Computed values

Formula; Space group; Case; Method; Result; measured
NiAs-type LaI; -; -; r2SCAN+rVV10; "50 K vibrational entropy 14.6 J/(mol K); 100 K vibrational entropy 39.4 J/(mol K); 200 K vibrational entropy 71.0 J/(mol K); 298 K vibrational entropy 90.4 J/(mol K); 600 K vibrational entropy 125.0 J/(mol K); 1000 K vibrational entropy 150.4 J/(mol K)"; -
Mn7Sn(PO4)12; P1; -; r2SCAN+U; "hull distance 87 meV/atom; total DOS at the Fermi energy 0.30 per eV per atom; γ_band 48.3 mJ/(mol K²); density ρ 3.48 g/cc"; -
rhombohedral MgIn2N2; R-3m; -; DFT (r2SCAN); "50 K vibrational entropy 8.5 J/(mol K); 100 K vibrational entropy 32.0 J/(mol K); 200 K vibrational entropy 79.5 J/(mol K); 298 K vibrational entropy 118.0 J/(mol K); 600 K vibrational entropy 196.5 J/(mol K); 1000 K vibrational entropy 258.0 J/(mol K)"; -
orthorhombic LaPdGe2; Cmcm; -; DFT (r2SCAN); "isochoric heat capacity C_V at T = 50 K 40.0 J/(mol K); isochoric heat capacity C_V at T = 100 K 73.6 J/(mol K); isochoric heat capacity C_V at T = 200 K 91.6 J/(mol K); isochoric heat capacity C_V at T = 298 K 96.0 J/(mol K); isochoric heat capacity C_V at T = 600 K 98.8 J/(mol K); isochoric heat capacity C_V at T = 1000 K 99.6 J/(mol K)"; -
tetragonal Sr2Ag4Sn3Bi; P-4m2; -; DFT (r2SCAN); "hull distance 55 meV/atom; cohesion energy 3.06 eV per atom; total DOS at the Fermi energy 0.40 per eV per atom; γ_band 9.3 mJ/(mol K²); density ρ 7.40 g/cc; formation energy with SOC -0.345 eV per atom"; -
β-CoSO4; -; -; r2SCAN+U; "50 K vibrational entropy 6.0 J/(mol K); 100 K vibrational entropy 25.2 J/(mol K); 200 K vibrational entropy 66.6 J/(mol K); 298 K vibrational entropy 100.8 J/(mol K); 600 K vibrational entropy 180.6 J/(mol K); 1000 K vibrational entropy 249.6 J/(mol K)"; CoSO4 (orthorhombic): standard entropy = 118 J/(mol K)
orthorhombic Sc2Ru3Si5; Ibam; -; DFT (r2SCAN); "hull distance 32 meV/atom; cohesion energy 5.84 eV per atom; total DOS at the Fermi energy 0.14 per eV per atom; γ_band 3.3 mJ/(mol K²); density ρ 5.79 g/cc"; -
Hf2MnIr2NiAl2; P-4m2; -; PBEsol+DMFT; Sommerfeld coefficient γ 16.688 mJ/(mol K²); -
MgNi2Sb; Fm-3m; (110) surface, 8.6 Å film; PBEsol+DMFT; Sommerfeld coefficient γ 6.416 mJ/(mol K²); -
ZrTaMo2; Fm-3m; -; PBEsol+DMFT; Sommerfeld coefficient γ 12.248 mJ/(mol K²); -
LiHg3; P63/mmc; -; DFT (r2SCAN); "hull distance 7 meV/atom; cohesion energy 0.95 eV per atom; total DOS at the Fermi energy 0.27 per eV per atom; γ_band 2.56 mJ/(mol K²); density ρ 11.76 g/cc; formation energy with SOC -0.227 eV per atom"; formation enthalpy = -112.1 kJ/mol (291 K, thermochemical data quoted from Bichowsky and Rossini)
Ce2CmO6; P-3m1; -; DFT (r2SCAN); "hull distance 6 meV/atom; cohesion energy 6.68 eV per atom; total DOS at the Fermi energy 0.19 per eV per atom; γ_band 0.53 ×10⁻⁴ k_B/K per atom; density ρ 8.63 g/cc; total magnetic moment 6 μB per formula unit"; -
tetragonal Ga4GeSb2Te; I-42m; -; r2SCAN+rVV10; "isochoric heat capacity C_V at T = 50 K 72.0 J/(mol K); isochoric heat capacity C_V at T = 100 K 135.2 J/(mol K); isochoric heat capacity C_V at T = 200 K 178.4 J/(mol K); isochoric heat capacity C_V at T = 298 K 189.6 J/(mol K); isochoric heat capacity C_V at T = 600 K 196.8 J/(mol K); isochoric heat capacity C_V at T = 1000 K 198.4 J/(mol K)"; -
orthorhombic RuRh3Al4; Pmmm; -; DFT (r2SCAN); "hull distance 0.0 meV/atom; cohesion energy 5.72 eV per atom; total DOS at the Fermi energy 0.17 per eV per atom; γ_band 3.12 mJ/(mol K²); density ρ 8.15 g/cc"; -
monoclinic La3NiAu; C2/m; -; DFT (r2SCAN); "hull distance 17 meV/atom; cohesion energy 4.44 eV per atom; total DOS at the Fermi energy 0.75 per eV per atom; γ_band 8.90 mJ/(mol K²); density ρ 7.92 g/cc; formation energy with SOC -0.480 eV per atom"; -
rhombohedral MgB; R-3m; -; DFT (PBEsol); third-law entropy at 298.15 K 30.06 J/(mol K); -
NiRu3Ga4; Pmmm; -; r2SCAN, harmonic, at constant volume; C_v (r2SCAN, harmonic, T = 298 K) 187.2 J/(mol K); -
PdAu4Sn; C2/m; -; DFT (r2SCAN); "hull distance 70 meV/atom; cohesion energy 3.61 eV per atom; total DOS at the Fermi energy 0.32 per eV per atom; γ_band 4.56 mJ/(mol K²); density ρ 15.71 g/cc; formation energy with SOC -0.095 eV per atom"; -
B2 CoSi; -; -1.6% uniaxial strain along [001]; PBEsol+DMFT; Sommerfeld coefficient γ 7.046 mJ/(mol K²); CoSi (P213): Sommerfeld coefficient = 1 mJ/(mol K²) (at a low temperature, from the heat capacity, on a single crystal)
CaMg2Pt; Pnma; -; DFT (r2SCAN); "hull distance 0.0 meV/atom; cohesion energy 3.48 eV per atom; total DOS at the Fermi energy 0.52 per eV per atom; γ_band 4.96 mJ/(mol K²); density ρ 5.29 g/cc; formation energy with SOC -0.665 eV per atom"; -
delafossite AgAlO2; R-3m; -; DFT (r2SCAN); "isochoric heat capacity C_V at T = 50 K 10.8 J/(mol K); isochoric heat capacity C_V at T = 100 K 26.4 J/(mol K); isochoric heat capacity C_V at T = 200 K 55.2 J/(mol K); isochoric heat capacity C_V at T = 298 K 72.8 J/(mol K); isochoric heat capacity C_V at T = 600 K 91.2 J/(mol K); isochoric heat capacity C_V at T = 1000 K 96.4 J/(mol K)"; -
orthorhombic CuPd3O4; Pmna; -; r2SCAN+U, harmonic, at constant volume; vibrational heat capacity C_v at 298 K from r2SCAN+U harmonic phonons 152.8 J/(mol K); -
cementite-type Pd3P; -; -; PBEsol, harmonic; "ω_upper/ω_lower for the first phonon band gap (PBEsol, 1 if none) 1.3; phonon zero-point energy (ZPE) with the PBEsol functional 32.4 meV/atom; harmonic lattice entropy at 298 K from PBEsol phonons 138.8 J/(mol K)"; -
ScHf2N3; P-3m1; -; DFT (r2SCAN); "hull distance 11 meV/atom; cohesion energy 7.22 eV per atom; total DOS at the Fermi energy 0.24 per eV per atom; γ_band 3.42 mJ/(mol K²); density ρ 10.68 g/cc; formation energy with SOC -2.031 eV per atom"; -